| Crystal | Symmetry | Case | measured | Method | Remark | Result |
|---|---|---|---|---|---|---|
| rutile ZnF2 | P42/mnm | - | volume = 11.56 Å³/atom (293 K, diffraction) | r²SCAN0 | - | cell volume per atom 11.3 Å^3/atom |
| Zn<sub>2</sub>MgSe<sub>3</sub> | Cc, no. 9 | antisite Zn on the Se sublattice, 4a position (0.37, 0.24, 0.63), optimal growth conditions for forming this defect | - | r²SCAN with HSE06 band edges | further charges may be stable | defect formation energy with E<sub>F</sub> halfway between the VBM and CBM 2.62 eV |
| CrBe<sub>15</sub>O<sub>16</sub> | P-4m2, no. 115 | - | - | r²SCAN+U | - | mass density 3.24 g cm⁻³; energy relative to the most stable decomposition products 22 meV/atom |
| corundum-type Mg4Ta2O9 | P-3c1 | - | - | r2SCAN | - | valence-band separation E<sub>v1</sub> − E<sub>v2</sub> 0.00 eV |
| Ga<sub>3</sub>In<sub>2</sub>P<sub>3</sub>Te<sub>3</sub> | Pmm2, no. 25 | - | - | r2SCAN | - | average DOS within approximately ±0.4 eV of the Fermi level 0.063 states/eV per atom |
| CoCaB | P4/nmm, no. 129 | - | - | r²SCAN+rVV10 | - | electric field gradient V<sub>zz</sub> at Ca -2.61 ×10²¹ V/m²; asymmetry parameter η of the Ca EFG tensor 0.00; Ca NQCC (absolute value) 2.58 MHz; maximum calcium nuclear quadrupole resonance (NQR) frequency 0.552 MHz; electric field gradient V<sub>zz</sub> at Co 2.93 ×10²¹ V/m²; asymmetry parameter η of the Co EFG tensor 0.00 |
| cubic Ca<sub>3</sub>PCl<sub>3</sub> | - | - | - | r²SCAN+rVV10 | - | mass-specific isochoric heat capacity at 298 K 0.634 J/g·K |
| Zn<sub>5</sub>PtHf<sub>6</sub> | Immm, no. 71 | - | - | r2SCAN | - | ΔE<sub>f</sub> -0.34 eV atom⁻¹ |
| ZnLa<sub>4</sub>C | C2/c, no. 15 | - | - | r2SCAN | - | mean La Bader volume 31.1 Å^3; mean Zn Bader volume 35.8 Å^3; mean C Bader volume 18.5 Å^3 |
| C15H10Cl3NO2 | P-1 | - | - | r²SCAN+rVV10 | - | electron effective mass 16.00 mₑ |
| InCo<sub>3</sub>Mn<sub>2</sub> | Cmmm, no. 65 | - | - | HISS | - | magnetic moment 2.33 μ_B/atom |
| TiPbO<sub>4</sub> | I4<sub>1</sub>md, no. 109 | - | - | r2SCAN | has imaginary modes | ε<sub>inf</sub> 6.63; optical refractive index 2.57; optical birefringence 0.247; normal-incidence reflectivity from ε<sub>∞</sub> 0.194; α<sub>e</sub> 11.4 Å³ per formula unit; highest polar LO phonon frequency 716 cm⁻¹ |